{"formula": "HfTiMoPd intermetallic", "sg": "#99", "xc": "DFT-r2SCAN", "phonon-limited basal-plane resistivity at room temperature [uOhm cm]": 17.32, "phonon-limited electrical resistivity ρ_c at room temperature [uOhm cm]": 24.65, "electron-phonon coupling parameter": 0.412, "electron mean free path (EMFP) at room temperature [nm]": 8.071}
{"formula": "Nb₃Au₂ intermetallic", "sg": "#139", "xc": "DFT-r2SCAN", "absorption cross section per unit volume of a small sphere in water from 400 to 700 nm [μm²/μm³]": 10, "absorption cross section per unit volume of a small sphere in water from 700 to 1350 nm [μm²/μm³]": 4.1}
{"formula": "lithium cobalt manganese oxide (Li₄Co₃MnO₈)", "sg": "#2", "xc": "DFT-HSE06", "calculated band gap [eV]": 2.82}
{"formula": "Rh₅PdAl₄ intermetallic", "sg": "#123", "xc": "DFT-r2SCAN", "lightness (L*)": 79, "redness (a*)": 3, "CIE b*": 4, "C* (CIELAB color)": 5}
{"formula": "NiRh3Ir12", "sg": "P4/mmm", "xc": "DFT-r2SCAN", "average Bader charge of Ni [e]": 0.42, "average Bader charge of Rh [e]": 0.17, "average Bader charge of Ir [e]": -0.08}
{"formula": "Ag1 Cl4 Se1", "sg": "#15", "xc": "DFT-HSE06", "calculated band gap [eV]": 0.96}
{"formula": "Au3In2", "sg": "P-3m1", "case": "+1.6% biaxial strain in the (10-10) plane, other dimensions held", "xc": "DFT-r2SCAN", "density of states N(E) averaged over approximately E_F ± 0.2 eV [states/eV per atom]": 0.270, "elastic strain energy [meV/atom]": 5.699, "average in-plane stress (σ_xx + σ_yy)/2 (tensile > 0) [GPa]": 2.550}
{"formula": "Pd₅Cu₄Al intermetallic", "sg": "#123", "xc": "DFT-r2SCAN", "Pd 4d partial density of states at the Fermi level per eV per Pd atom": 0.18, "Cu 3d partial density of states at the Fermi level per eV per Cu atom": 0.15, "Al 3p partial density of states at the Fermi level per eV per Al atom": 0.28}
{"formula": "Ga3PAsSb", "sg": "Imm2", "xc": "optB88-vdW", "volume [A^3/atom]": 24.6}
{"formula": "C2 Hf7 N2 Ti1", "sg": "#25", "xc": "MACE-MPA-0 (machine-learned potential)", "remark": "without LO-TO splitting", "ω_max(Γ) [cm-1]": 548}
{"formula": "cubic lead titanate", "sg": "#221", "xc": "DFT-r2SCAN", "ΔE(VB1–VB2) [eV]": 1.01}
{"formula": "holmium gallium oxide (Ho₃GaO₆)", "sg": "#36", "xc": "DFT-r2SCAN", "mean Ho on-site force constant [N/m]": 252, "mean Ga on-site force constant [N/m]": 368, "mean O on-site force constant [N/m]": 198}
{"formula": "cadmium zinc oxide (CdZnO₂)", "sg": "#156", "case": "T/K = 300", "xc": "DFT-r2SCAN", "percentage ratio of third-order to harmonic forces under classical thermal sampling": 23, "percent of heat-carrying phonon scattering due to four-phonon processes": 18, "off-diagonal contribution to lattice thermal conductivity in percent": 1}
{"formula": "Ni₃(SeO₃)₃·H₂O", "sg": "#2", "xc": "r2SCAN+U", "maximum sphere-projected spin moment [μ_B]": 1.72, "expt.": "ordered moment 2.3 μB (triclinic selenite hydrate, for Ni, 2 K, neutron powder diffraction)"}
{"formula": "scandium hafnium zirconium phosphide (ScHfZr₂P₄)", "sg": "#10", "xc": "DFT-r2SCAN", "volume [A^3/atom]": 18.4}
{"formula": "Tl2InCl5", "sg": "C2/c", "xc": "r2SCAN+rVV10", "principal EFG component V_zz at the Tl site [×10²¹ V/m²]": -4.43, "η of the EFG at Tl": 0.71, "principal EFG component V_zz at the In site [×10²¹ V/m²]": 11.5, "η of the EFG at In": 0.29, "absolute value of eQV_zz/h at the indium nucleus [MHz]": 215, "highest NQR transition frequency for In [MHz]": 35.5}